{"compound": "low-cristobalite AlPO4", "space_group": "C2221", "method": "r2SCAN meta-GGA", "band gap pressure coefficient [meV/GPa]": 150, "calculated band gap volume deformation potential [eV]": -1.80, "calculated dE_g^dir/d ln V [eV]": -1.80, "inverse volume compressibility [GPa]": 12.0, "lab value": "AlPO4 (berlinite, P3121): bulk modulus 29.3 GPa (single crystal, 298 K, adiabatic)"}
{"compound": "Mo2FeFrO8", "space_group": "P-3", "method": "r2SCAN+U", "Weiss temperature [K]": -14}
{"compound": "ZrInTe", "space_group": "I4/mmm", "method": "r2SCAN meta-GGA", "modulus of elasticity in shear [GPa]": 48.7, "tensile modulus [GPa]": 123, "lateral contraction ratio ν": 0.26, "ρ [g/cc]": 7.63, "inverse volume compressibility [GPa]": 85.2, "universal anisotropic index": 0.47}
{"compound": "AlNb2SiGe", "space_group": "Imm2", "method": "r2SCAN meta-GGA", "lowest zone-centre optic mode frequency (negative when imaginary) [1/cm]": 92.90}
{"compound": "InLaSb2", "space_group": "Pnma", "system": "(301) slab", "method": "r2SCAN meta-GGA", "surface energy [J/m2]": 0.61}
{"compound": "Au2BaSiS4", "space_group": "I222", "method": "r2SCAN + SOC", "intrinsic Saa(600 K) [uV/K]": -744, "intrinsic Saa(900 K) [uV/K]": -515, "Seebeck coefficient Sb of the undoped material at 600 K [uV/K]": 146, "Seebeck coefficient Sb of the undoped material at 900 K [uV/K]": 117, "Seebeck coefficient along c at zero doping and T = 600 K [uV/K]": -65, "Seebeck coefficient along c at zero doping and T = 900 K [uV/K]": -64}
{"compound": "CoB", "space_group": "Cmcm", "method": "r2SCAN-L", "calculated Eg [eV]": 0.00, "lab value": "CoB (Pnma): band gap 0 eV (a metal, no gap)"}
{"compound": "cubic K2CsSb", "system": "Cs antisite on the K site (Cs_K), in the growth that favours it most", "method": "r2SCAN+rVV10 with HSE06 band edges", "E_form at the VBM (q = 0) [eV]": 0.09}
{"compound": "VZr2SrN5", "space_group": "Pnma", "method": "r2SCAN+rVV10", "ρ [g/cc]": 5.90, "energy above the lowest-energy combination of other phases [meV/atom]": -24, "E_coh per atom [eV per atom]": 6.39}
{"compound": "YNaTe4O10", "space_group": "P42/nbc", "method": "r2SCAN meta-GGA", "electron mass m* in the basal (ab) plane [m_e]": 1.3, "c-axis electron effective mass [m_e]": 0.27}
{"compound": "ordered CdTe0.75Se0.25", "space_group": "Pmm2", "method": "r2SCAN + SOC", "remark": "The undoped crystal's own electrons and holes change the coefficient by 10 μV/K or more up to 10¹⁸ per cm³ at 900 K, and the second set's often at heavier doping and lower temperature too. Those values hang on the gap, and on giving electrons and holes the same relaxation time. r2SCAN usually makes a gap too narrow. HSE06 gives these bands a gap of 1.16 eV", "ratio of a-axis electrical conductivity to relaxation time at 600 K without doping [×10¹⁸ per Ω m s]": 0.0011, "ratio of a-axis electrical conductivity to relaxation time at 900 K without doping [×10¹⁸ per Ω m s]": 0.030, "relaxation-time-normalized electrical conductivity of the undoped crystal parallel to the b axis at 600 K [×10¹⁸ per Ω m s]": 0.00099, "relaxation-time-normalized electrical conductivity of the undoped crystal parallel to the b axis at 900 K [×10¹⁸ per Ω m s]": 0.027, "ratio of c-axis electrical conductivity to relaxation time at 600 K without doping [×10¹⁸ per Ω m s]": 0.0010, "ratio of c-axis electrical conductivity to relaxation time at 900 K without doping [×10¹⁸ per Ω m s]": 0.028}
{"compound": "BaAc2Mn2O7", "space_group": "I4/mmm", "method": "r2SCAN+U", "magnitude of CQ(Mn) [MHz]": 14.1, "highest NQR transition frequency for Mn [MHz]": 4.23, "actinium electric field gradient (Vzz) [×10²¹ V/m²]": -24.7, "asymmetry parameter of the electric field gradient at Ac": 0.00}
{"compound": "Ga4RhCa", "space_group": "Pmma", "method": "r2SCAN meta-GGA", "C44 [GPa]": 62.1, "C55 [GPa]": 44.6, "C66 [GPa]": 63.3}
{"compound": "Sn5Pd2Mg4", "space_group": "P2/m", "method": "r2SCAN meta-GGA", "(ρλ)_max (worst transport axis) [×10⁻¹⁶ Ω m²]": 19.0}
{"compound": "Al8Eu3La", "space_group": "R3m", "method": "r2SCAN meta-GGA", "calculated Eg [eV]": 0.00}
{"compound": "B19 TiAu", "space_group": "Pmma", "system": "at 10 GPa", "method": "DFT (PBEsol)", "cell parameter a [Å]": 4.536, "lattice parameter b [Å]": 2.774, "unit cell dimension c [Å]": 4.871, "ρ [g/cc]": 13.27, "avg. NN distance rNN [Å]": 2.749, "shortest Ti nearest-neighbour distance [Å]": 2.749, "lab value": "TiAu (orthorhombic Pmma): a = 4.622, b = 2.914, c = 4.897 Å (5 K, neutron powder diffraction, on the paper's own axes)"}
{"compound": "wurtzite ZnO", "space_group": "P63mc", "system": "Ag atom occupying a Zn lattice site (Ag_Zn)", "method": "DD-RSH-CAM", "(+1/0) defect level above the top of the valence band [eV]": 1.26, "(+1/0) defect level below the bottom of the conduction band [eV]": 2.67, "(0/−1) defect level above the top of the valence band [eV]": 2.04, "(0/−1) defect level below the bottom of the conduction band [eV]": 1.88, "lab value": "ZnO (P63mc): defect level above the valence band 200 meV (for Ag, acceptor, approximate), defect level below the conduction band 0.23 eV (for Ag, acceptor)"}
{"compound": "SnSbSe3", "space_group": "R-3", "method": "r2SCAN+D3(BJ)", "ρ [g/cc]": 5.540, "avg. NN distance rNN [Å]": 2.604, "cell parameter a [Å]": 6.936, "unit cell dimension c [Å]": 20.61, "average distance from Sb to its 6 nearest neighbors [Å]": 2.954}
{"compound": "Ti2OsPtSb2", "space_group": "I-42d", "method": "r2SCAN meta-GGA", "basal-plane hole effective mass [m_e]": 1.0, "hole effective mass along [001] [m_e]": 1.1}
{"compound": "Fm-3m La(100)/F-43m BN(110)", "method": "r2SCAN+rVV10", "closest atomic contact across the interface [Å]": 2.46, "interface dipole [eV]": -1.97}
{"compound": "C14 Co2Ta", "method": "r2SCAN meta-GGA", "heat of formation [eV per atom]": -0.10}
{"compound": "CoMn2P3O12", "space_group": "P-1", "method": "r2SCAN+U", "mean Co Bader volume [Å³]": 10.8, "mean Mn Bader volume [Å³]": 7.1, "mean P Bader volume [Å³]": 2.8, "mean O Bader volume [Å³]": 14.7}
{"compound": "scheelite-type VLuO4", "system": "O-site vacancy (v_O), in the growth that favours it most", "method": "r2SCAN with HSE06 band edges", "E_form at the VBM (q = +2) [eV]": -4.45}
{"compound": "MgZn2-type Tc2Er", "method": "r2SCAN meta-GGA", "average volume per atom [Å^3/atom]": 17.9}